First-principles data

formula	symmetry	system	lab value	functional	result
CaScTiIr2	I-4m2	-	-	r2SCAN	energy above the convex hull 79 meV/atom; cohesive energy E$_{c}$ 5.77 eV/atom; N(E$_{F}$) 0.53 per eV per atom; γ$_{bare}$ 6.20 mJ/(mol K²); volumetric mass density 8.44 g/cm3; DFT+SOC formation energy -0.751 eV/atom
Zn$_{3}$Rh$_{4}$Ge	P4/mmm	element: Zn	-	PBEsol, harmonic, at constant volume	harmonic C$_{v}$(298 K) from PBEsol 187.2 J/(mol K)
CaSr$_{3}$O$_{4}$	Cmmm	-	-	r2SCAN	vibrational entropy S$_{vib}$ at T = 50 K 11.2 J/(mol K); vibrational entropy S$_{vib}$ at T = 100 K 52.8 J/(mol K); vibrational entropy S$_{vib}$ at T = 200 K 140.0 J/(mol K); vibrational entropy S$_{vib}$ at T = 298 K 206.4 J/(mol K); vibrational entropy S$_{vib}$ at T = 600 K 336.8 J/(mol K); vibrational entropy S$_{vib}$ at T = 1000 K 436.8 J/(mol K)
Zn$_{2}$Ca	Imma	-	-	r2SCAN	isochoric molar heat capacity at 50 K 28.2 J/(mol K); isochoric molar heat capacity at 100 K 55.5 J/(mol K); isochoric molar heat capacity at 200 K 69.0 J/(mol K); isochoric molar heat capacity at 298 K 72.0 J/(mol K); isochoric molar heat capacity at 600 K 74.1 J/(mol K); isochoric molar heat capacity at 1000 K 74.7 J/(mol K)
CsGdMo2O8	P2/c	-	-	r2SCAN	isochoric molar heat capacity at 50 K 65 J/(mol K); isochoric molar heat capacity at 100 K 125 J/(mol K); isochoric molar heat capacity at 200 K 192 J/(mol K); isochoric molar heat capacity at 298 K 229 J/(mol K); isochoric molar heat capacity at 600 K 274 J/(mol K); isochoric molar heat capacity at 1000 K 289 J/(mol K)
AlCu$_{2}$Pd$_{4}$La	R$\bar{3}$m	-	-	r2SCAN	energy above the convex hull 104 meV/atom; cohesive energy E$_{c}$ 4.53 eV/atom; N(E$_{F}$) 0.43 per eV per atom; γ$_{bare}$ 8.16 mJ/(mol K²); volumetric mass density 8.98 g/cm3
VCrNi10	C2/m	-	-	PBEsol+DMFT	electronic heat capacity coefficient 68.38 mJ/(mol K²)
YCuAl	P-62m	-	-	r2SCAN	vibrational entropy S$_{vib}$ at T = 50 K 8.1 J/(mol K); vibrational entropy S$_{vib}$ at T = 100 K 30.9 J/(mol K); vibrational entropy S$_{vib}$ at T = 200 K 70.5 J/(mol K); vibrational entropy S$_{vib}$ at T = 298 K 97.5 J/(mol K); vibrational entropy S$_{vib}$ at T = 600 K 148.2 J/(mol K); vibrational entropy S$_{vib}$ at T = 1000 K 186.0 J/(mol K)
SnCuIr$_{2}$	Fm$\bar{3}$m	-	-	r2SCAN	energy above the convex hull 97 meV/atom; cohesive energy E$_{c}$ 5.38 eV/atom; N(E$_{F}$) 0.31 per eV per atom; γ$_{bare}$ 2.96 mJ/(mol K²); volumetric mass density 15.84 g/cm3; DFT+SOC formation energy -0.003 eV/atom
MnP-type NiSi	Pnma	-	Sommerfeld coefficient 1.73 mJ/(mol K²)	PBEsol+DMFT	electronic heat capacity coefficient 1.186 mJ/(mol K²)
NbZrC$_{2}$	P4/nmm	-	-	r²SCAN, harmonic, at constant volume	C$_{V}$(298 K) from r2SCAN harmonic phonons 75.2 J/(mol K)
Sc$_{2}$CaTe$_{4}$	C2/m	-	-	r²SCAN+rVV10, harmonic, at constant volume	C$_{V}$(298 K) from r2SCAN harmonic phonons 168.0 J/(mol K)
molybdenum monoarsenide (MoAs)	P$\bar{6}$m2	-	-	PBEsol	lowest optical phonon frequency at Γ (imaginary shown as negative) 287.8 cm⁻¹; directionally averaged linear coefficient of thermal expansion (CTE) at room temperature 6.089 ppm/°C; thermodynamic Grüneisen parameter γ$_{th}$ at room temperature 1.496; heat capacity C$_{p}$ at room temperature 46.44 J/(mol K); entropy (298.15 K) 54.06 J/(mol K)
Zr$_{5}$Te$_{4}$	I4/m	-	-	r2SCAN	heat capacity C$_{p}$ at room temperature 222.3 J/(mol K); specific heat capacity at room temperature 0.230 J/g·K; electronic contribution to the heat capacity 3.6 J/(mol K)
Ag$_{2}$SrSe$_{2}$	P$\bar{3}$m1	-	-	PET-OMAD-S (machine-learned potential)	entropy (298.15 K) 231.40 J/(mol K)
CoNi3Al3	Imm2	(110) surface, 10.5 Å film	-	PBEsol+DMFT	electronic heat capacity coefficient 28.861 mJ/(mol K²)
SrTeS3	Pna21	-	-	r²SCAN+rVV10	vibrational entropy S$_{vib}$ at T = 50 K 28.0 J/(mol K); vibrational entropy S$_{vib}$ at T = 100 K 71.5 J/(mol K); vibrational entropy S$_{vib}$ at T = 200 K 137.5 J/(mol K); vibrational entropy S$_{vib}$ at T = 298 K 182.5 J/(mol K); vibrational entropy S$_{vib}$ at T = 600 K 266.5 J/(mol K); vibrational entropy S$_{vib}$ at T = 1000 K 329.5 J/(mol K)
AlGaInMnTi$_{4}$	Pmmm	double counting: fixed, bands: r2scan, kelvin: 600	-	r²SCAN+DMFT at 600 K with a fixed double counting	magnetic-ion contribution to the states at the poorer edge of the DMFT gap (0 if there is no gap or a wide band sets it) 0.00 %; electronic heat capacity coefficient by DMFT 43.2 mJ/(mol K²)
ε-Ag2V4O11	C2/m	-	-	r2SCAN	isochoric molar heat capacity at 50 K 66 J/(mol K); isochoric molar heat capacity at 100 K 148 J/(mol K); isochoric molar heat capacity at 200 K 260 J/(mol K); isochoric molar heat capacity at 298 K 320 J/(mol K); isochoric molar heat capacity at 600 K 388 J/(mol K); isochoric molar heat capacity at 1000 K 410 J/(mol K)
Co$_{2}$LiSbSe$_{4}$	I$\bar{4}$2m	-	-	PBEsol+DMFT	electronic heat capacity coefficient 40.720 mJ/(mol K²)
barium hypomanganate (Ba$_{3}$Mn$_{2}$O$_{8}$)	R$\bar{3}$m	-	-	harmonic phonons (r²SCAN+U, with PBEsol+U's Born charges)	ratio of upper to lower edge of the lowest phonon band gap (r2SCAN+U, 1 if no gap) 1.39; r2SCAN+U ZPE 59.0 meV/atom; r2SCAN+U vibrational entropy S$_{vib}$ at 298 K 341 J/(mol K); r2SCAN+U harmonic constant-volume heat capacity at 298 K 257 J/(mol K)
delafossite AgCrO2	R-3m	-	-	r²SCAN+U	isochoric molar heat capacity at 50 K 14.0 J/(mol K); isochoric molar heat capacity at 100 K 30.8 J/(mol K); isochoric molar heat capacity at 200 K 59.2 J/(mol K); isochoric molar heat capacity at 298 K 76.0 J/(mol K); isochoric molar heat capacity at 600 K 92.4 J/(mol K); isochoric molar heat capacity at 1000 K 97.2 J/(mol K)
ZnSbN	Cm	-	-	r²SCAN+rVV10	energy above the convex hull 110 meV/atom; cohesive energy E$_{c}$ 3.04 eV/atom; N(E$_{F}$) 0.17 per eV per atom; γ$_{bare}$ 1.17 mJ/(mol K²); volumetric mass density 4.77 g/cm3; DFT+SOC formation energy 0.052 eV/atom
A15 Nb3Pt	Pm-3n	-	-	PBEsol+DMFT	electronic heat capacity coefficient 15.664 mJ/(mol K²)
ZrHfCSb	P$\bar{3}$m1	-	-	r2SCAN	energy above the convex hull 83 meV/atom; cohesive energy E$_{c}$ 6.42 eV/atom; N(E$_{F}$) 0.46 per eV per atom; γ$_{bare}$ 4.32 mJ/(mol K²); volumetric mass density 9.47 g/cm3; DFT+SOC formation energy -0.867 eV/atom
Bi$_{4}$Pt$_{3}$Sr$_{3}$	I$\bar{4}$3d	-	-	r²SCAN+rVV10	energy above the convex hull 79 meV/atom; cohesive energy E$_{c}$ 4.16 eV/atom; N(E$_{F}$) 0.69 per eV per atom; γ$_{bare}$ 16.2 mJ/(mol K²); volumetric mass density 10.24 g/cm3; DFT+SOC formation energy -0.683 eV/atom
Ag	P63/mmc	-	Ag (Fm-3m): standard entropy 10.2 cal/(mol K) (298 K, heat capacity integration)	a learned potential, harmonic, on a structure that the potential relaxed and DFT didn't	upper edge divided by lower edge of the lowest-frequency gap in the phonon spectrum computed with a machine-learning force field (1 without a gap) 1; zero-point vibrational energy (ZPVE) from a machine-learning interatomic potential 21.3 meV/atom; vibrational entropy at 298 K from a machine-learning potential 41.4 J/(mol K)
TiWS$_{2}$Se$_{2}$	R3m	-	-	PBEsol+DMFT	electronic heat capacity coefficient 3.144 mJ/(mol K²)
InZrCu$_{2}$	P6$_{3}$/mmc	-	-	r2SCAN	energy above the convex hull 0.0 meV/atom; cohesive energy E$_{c}$ 4.25 eV/atom; N(E$_{F}$) 0.35 per eV per atom; γ$_{bare}$ 3.32 mJ/(mol K²); volumetric mass density 8.29 g/cm3
CuPt$_{5}$	C2/m	-	-	r2SCAN	energy above the convex hull 23 meV/atom; cohesive energy E$_{c}$ 5.46 eV/atom; N(E$_{F}$) 1.13 per eV per atom; γ$_{bare}$ 15.96 mJ/(mol K²); volumetric mass density 19.5 g/cm3; DFT+SOC formation energy -0.076 eV/atom
LaRh3Sn2	Imma	-	-	r2SCAN	energy above the convex hull 49 meV/atom; cohesive energy E$_{c}$ 5.18 eV/atom; N(E$_{F}$) 0.18 per eV per atom; γ$_{bare}$ 2.52 mJ/(mol K²); volumetric mass density 9.40 g/cm3; DFT+SOC formation energy -0.711 eV/atom
MnC4N6 (manganese(II) dicyanamide)	P42/mnm, no. 136	-	-	r2SCAN	isochoric molar heat capacity at 50 K 48 J/(mol K); isochoric molar heat capacity at 100 K 97 J/(mol K); isochoric molar heat capacity at 200 K 146 J/(mol K); isochoric molar heat capacity at 298 K 176 J/(mol K); isochoric molar heat capacity at 600 K 219 J/(mol K); isochoric molar heat capacity at 1000 K 244 J/(mol K)